At the LDA level, potassium ytterbium tungstate in No. 15 (remark: without LO-TO splitting) shows a highest Γ-point phonon frequency of 927 1/cm.

At the r²SCAN+rVV10 level, C4H10CdCl4F6N2 in No. 15 (remark: without LO-TO splitting) shows a highest Γ-point phonon frequency of 3203 1/cm.

According to PET-MAD-S 1.6+D3(BJ) (machine-learned potential), C18H10Br2N2O4 in No. 14 (at 0.5 GPa) (remark: doubtful: the cell's symmetry or starting geometry may have kept it from a lower structure; without LO-TO splitting) has a highest Γ-point phonon frequency of 3201 1/cm.

At the r²SCAN+rVV10 level, AgAlCl5 in No. 15 (remark: without LO-TO splitting) shows a highest Γ-point phonon frequency of 534 1/cm.

According to rev-vdW-DF2, AsAt3 in R-3 (remark: without LO-TO splitting) has a highest Γ-point phonon frequency of 174 1/cm.

According to HSE06, LaAgZn2 in No. 216 (remark: without LO-TO splitting) has a highest Γ-point phonon frequency of 155 1/cm.

According to r²SCAN, K2Nb3O5Cl7 in No. 15 (remark: without LO-TO splitting) has a highest Γ-point phonon frequency of 941 1/cm.

At the r²SCAN level, tetracalcium trialuminate in No. 217 (remark: without LO-TO splitting) shows a highest Γ-point phonon frequency of 868 1/cm.

According to CHGNet 0.3.0 (machine-learned potential), NbV3Ni8 in No. 71 (+1% biaxial strain in the (001) plane, other dimensions held) (remark: without LO-TO splitting) has a highest Γ-point phonon frequency of 234 1/cm.

At the AM05 level, B2 cesium chloride (remark: without LO-TO splitting) shows a highest Γ-point phonon frequency of 75 1/cm. Experimentally, CsCl (Pm-3m) has a highest zone-centre phonon of 101 cm⁻¹ (film, far-infrared transmission).

At the HSE06 level, AgRu7 in No. 123 (remark: without LO-TO splitting) shows a highest Γ-point phonon frequency of 248 1/cm.

At the r²SCAN+rVV10 level, W2CrSe4Te2 in P3m1 (remark: not the ground state; doubtful; without LO-TO splitting) shows a highest Γ-point phonon frequency of 348 1/cm.

According to r²SCAN, La2YScO6 in No. 14 (remark: without LO-TO splitting) has a highest Γ-point phonon frequency of 634 1/cm.

According to r²SCAN, glaserite-type K3TmV2O8 (remark: without LO-TO splitting) has a highest Γ-point phonon frequency of 967 1/cm.

According to r²SCAN, PbZn3Se4 in No. 215 (on the lattice of PbZn3S4) (remark: without LO-TO splitting) has a highest Γ-point phonon frequency of 250 1/cm.

At the MEAM (force field) level, L12 titanium trialuminide in No. 221 (+0.5% uniaxial strain along [110]) (remark: without LO-TO splitting) shows a highest Γ-point phonon frequency of 374 1/cm.

According to PET-MAD-S 1.6 (machine-learned potential), PbGe3Si in No. 44 (+3% uniaxial strain along [010]) (remark: without LO-TO splitting) has a highest Γ-point phonon frequency of 433 1/cm.

According to GGA-PBEsol, ReMo2Mn in F-43m (remark: not the ground state; without LO-TO splitting) has a highest Γ-point phonon frequency of 219 1/cm.

According to r²SCAN+U, double perovskite barium manganese tungstate in No. 225 (remark: without LO-TO splitting) has a highest Γ-point phonon frequency of 815 1/cm. Experimentally, it has a highest zone-centre phonon of 810 cm⁻¹ (powder, Raman).

According to r²SCAN+rVV10, C6H16Br4Cu2N2 in P21/c (remark: without LO-TO splitting) has a highest Γ-point phonon frequency of 3194 1/cm.

According to r²SCAN, strontium titanate in No. 11 (remark: without LO-TO splitting) has a highest Γ-point phonon frequency of 842 1/cm. In the lab, SrTiO3 (cubic perovskite, Pm-3m) shows a highest zone-centre phonon of 546.1 cm⁻¹ (single crystal, 300 K, FTIR reflectivity).

At the r²SCAN level, 4H-silicon carbide (-1% biaxial strain in the (11-20) plane) (remark: without LO-TO splitting) shows a highest Γ-point phonon frequency of 949 1/cm. Experiment gives unstrained SiC (3-layer polytype, F-43m) a highest zone-centre phonon of 795 cm⁻¹ (Raman).

According to HSE12s+SOC, Pt3Rh in No. 221 (at 4 GPa) (remark: without LO-TO splitting) has a highest Γ-point phonon frequency of 216 1/cm.

At the r²SCAN+rVV10 level, ferric hypophosphite in No. 148 (remark: without LO-TO splitting) shows a highest Γ-point phonon frequency of 2509 1/cm.